First-principles data

At the DFT-r2SCAN level, ruthenium disulphide (RuS2) (space group P42/mnm) shows a volume per atom of 17.3 Å³ per atom. When RuS2 (Pa-3) is measured, the volume is 14.72 Å³/atom (diffraction). At the DFT-PBEsol level, rock salt strontium sulphide (space group Fm-3m) (external pressure of 2 GPa) shows a GH of 37.01 GPa, a Young's modulus (Voigt–Reuss–Hill average) of 92.56 GPa, a single-crystal elastic constant C11 of 144.6 GPa, a single-crystal elastic constant C12 of 20.39 GPa and a single-crystal elastic constant C44 of 25.82 GPa.